Simulation summary

AlAuTe2 in P4_2/m, tetragonal, hole trapped by its own lattice distortion
functional: r²SCAN+rVV10
remark: no self-trapped carrier was found
polaron self-trapping energy: 0.00 eV

MoFeCa2O6 in P4/mmm, tetragonal, on the lattice of Sr2FeMoO6
functional: HSE06
remark: doubtful
max. atomic spin moment ms: 4.184 μB
observed: unstrained MoFeCa2O6 (P21/c): ordered moment = 4 μB (for Fe, neutron diffraction)

Ca4NF5 in Immm, orthorhombic, conduction electrons
functional: HSE06 with spin–orbit coupling
largest ratio of power factor to scattering time at 300 K: 3.0 ×10¹⁰ W/(m K² s)
largest ratio of power factor to scattering time at 600 K: 8.3 ×10¹⁰ W/(m K² s)
largest ratio of power factor to scattering time at 900 K: 15 ×10¹⁰ W/(m K² s)

BaTa2O6 in Pbam, at 600 K
functional: r2SCAN
median vg of heat-carrying phonons along the κ_max direction: 3.0 km s⁻¹
median lifetime of phonons carrying heat along the best-conducting direction: 0.76 ps

B2AsP in I-42d, tetragonal
functional: r2SCAN
net magnetic moment μ: 0.00 Bohr magnetons per atom

ZnCaGe2O6 in C2/c, monoclinic, at 600 K
functional: r2SCAN
a-axis phonon thermal conductivity κph: 2.6 W/m·K
phonon thermal conductivity along b: 2.9 W/m·K
lattice part of the thermal conductivity along c: 3.8 W/m·K

C11H11F3N2O4S in P-1, triclinic
functional: r²SCAN+rVV10 shifted to the HSE06 gap
direct optical absorption onset E_onset at 1 μm⁻¹: 3.85 eV
theoretical absorption threshold measured from the band-gap energy: 0.01 eV
direct optical absorption onset E_onset at 10 μm⁻¹: 3.89 eV
coefficient of direct absorption for 589 nm light: 0.00 per μm
ideal solar cell efficiency η (thickness L = 0.5 μm, direct absorption): 0.2 %

Ni3Hf3Sb4 in I-43d, cubic
functional: optB88-vdW
formation enthalpy: -0.53 eV atom⁻¹

ordered Hf0.5Zr0.5O2 in P2_1, monoclinic, point defect V_{O}, site 2a at 0.43 0.14 0.37
functional: r²SCAN with HSE06 band edges
remark: further charges may be stable
(2−/−) CTL above the VBM: 4.98 eV
(2−/−) CTL below the CBM: 0.72 eV

AlTaTi2 in P4/mmm, tetragonal
functional: r2SCAN
modulus of the Ti atomic spin moment with SO coupling: 0.54 μB

CrKGeSe3 in P2_1/m, monoclinic
functional: r²SCAN+rVV10
average on-site plus induced spin moment μs per Cr: 3 μB

CuNiPtO4 in Imma
functional: r²SCAN+U
average volume per atom: 11.0 A^3/atom

Mo2AsP in Imm2
functional: r2SCAN
single-crystal elastic constant C44: 72.8 GPa
single-crystal elastic constant C55: 120 GPa
single-crystal elastic constant C66: 169 GPa

monolayer MoTe2 on Nb(100)
functional: r²SCAN+rVV10
remark: the sheet didn't stay whole
unrelaxed work of separation W_sep: 1.951 J m-2
interlayer distance: 2.527 Å
contact work function: 3.652 eV
vacuum level change (sheet-covered minus bare surface): 0.627 eV

TlZr3S in Cmcm, orthorhombic
functional: r2SCAN
mean Bader atomic volume of zirconium: 18.0 Å³
mean Bader atomic volume of thallium: 31.1 Å³
mean Bader atomic volume of sulfur: 21.1 Å³

VCr2Mn in Immm
functional: r2SCAN
reflectance (λ = 450 nm): 53 %
reflectance (λ = 550 nm): 54 %
reflectance (λ = 633 nm): 55 %
reflectance (λ = 650 nm): 55 %

Ag8VTi5 in Cmmm, orthorhombic, -2.4% biaxial strain in the (001) plane
functional: PBEsol
remark: not the ground state
DOS near EF (about ±0.4 eV): 0.708 states/eV per atom
electron spin polarization in an energy window around EF: 14.15 %
max. atomic spin moment ms: 1.792 μB
E(ε) − E(0): 17.70 meV/atom
average in-plane stress (σxx + σyy)/2 (tensile > 0): -7.687 GPa

IrRu2LaB2 in Cmmm, orthorhombic
functional: r2SCAN
orbital-resolved DOS at EF for La 5d (eV⁻¹ per La atom): 0.30
orbital-resolved DOS at EF for La 4f (eV⁻¹ per La atom): 0.096
orbital-resolved DOS at EF for Ir 5d (eV⁻¹ per Ir atom): 0.37
orbital-resolved DOS at EF for Ru 4d (eV⁻¹ per Ru atom): 0.92
orbital-resolved DOS at EF for B 2p (eV⁻¹ per B atom): 0.16

tungsten digermanide (WGe2) in Pnma, orthorhombic, isolated Hf impurity
functional: r2SCAN
remark: it replaces W
ΔH_soln (at solute saturation): 0.69 eV
volume change of the host lattice: 6.8 Å³ per solute atom

PtSc in Cmcm, orthorhombic
functional: PBEsol
min. optical phonon freq. at Γ (imag. as negative): 79.60 cm⁻¹

Tl2VCl5F in I4mm
functional: r²SCAN+U+rVV10
nearest-neighbour bond length d(V–F): 1.77 Å
nearest-neighbour bond length d(V–Cl): 2.26 Å
nearest-neighbour bond length d(Tl–Cl): 3.33 Å

Hf2CsN3 in P-3m1, trigonal
functional: r2SCAN
calculated density: 9.686 g/cm³
average nearest-neighbor distance ⟨dNN⟩: 2.332 Å
unit-cell edge length a: 3.299 Å
c-axis lattice parameter: 9.675 Å
average nearest-neighbor distance at the 6-coordinate Cs site: 3.140 Å

InAu4Cu8 in Pmm2, orthorhombic
functional: r2SCAN
copper 3d occupation number per atom: 9.8
DOS-weighted average of E − EF over occupied Cu 3d states: -2.65 eV
gold 5d occupation number per atom: 9.7
DOS-weighted average of E − EF over occupied Au 5d states: -5.04 eV
indium 5s occupation number per atom: 1.2
DOS-weighted average of E − EF over occupied In 5s states: -6.02 eV

Sn2ZrSe6 in R-3, rhombohedral
functional: r²SCAN+D3(BJ)
average volume per atom: 26.5 A^3/atom

orthorhombic LaYO3 in Pnma, La vacancy
functional: HSE06
(−/+) CTL above the VBM: 1.37 eV
(−/+) CTL below the CBM: 4.96 eV

ditantalum silicide (Ta2Si) in I4/mcm, tetragonal
functional: r2SCAN
remark: without LO-TO splitting
highest-frequency Γ mode without LO–TO splitting: 436 cm⁻¹

ordered Ti3Te0.5S0.5 in Pm, monoclinic
functional: PET-OMat-S (machine-learned potential)
modulus of rigidity (Hill average): 43.79 GPa
isotropic Young's modulus in the Voigt–Reuss–Hill (VRH) scheme: 116.8 GPa
max. Γ phonon freq. (computed cell): 348.8 cm⁻¹
energy relative to the Amm2 ordering with 0% unlike pairs: 0.381 meV/atom
Poisson's ratio νH in the Hill approximation: 0.333
polycrystalline longitudinal sound velocity: 5.647 km s⁻¹

CeLa2K3S6 in C2/m, monoclinic
functional: r²SCAN+rVV10
nearest-neighbour bond length d(Ce–S): 2.88 Å
nearest-neighbour bond length d(La–S): 2.90 Å
nearest-neighbour bond length d(K–S): 3.22 Å

wurtzite BeO in P63mc, B on Be's site next to a vacancy of Be
functional: HSE06
(+/2+) CTL above the VBM: 0.37 eV
(+/2+) CTL below the CBM: 9.21 eV
(0/+) CTL above the VBM: 1.19 eV
(0/+) CTL below the CBM: 8.38 eV
(−/0) CTL above the VBM: 1.87 eV
(−/0) CTL below the CBM: 7.71 eV

Ni2CoCa2 in C2/m, monoclinic
functional: PET-OMat-S (machine-learned potential)
remark: not the ground state
incompressibility: 63 GPa

CoSi4O10 in P4/ncc
functional: rVV10+U+SOC
net magnetic moment μ: 0.20 Bohr magnetons per atom

RhNaRb2Cl6 (10-10) in P-3m1, trigonal, 12.0 Å film
functional: MS2
surface electron affinity: 2.97 eV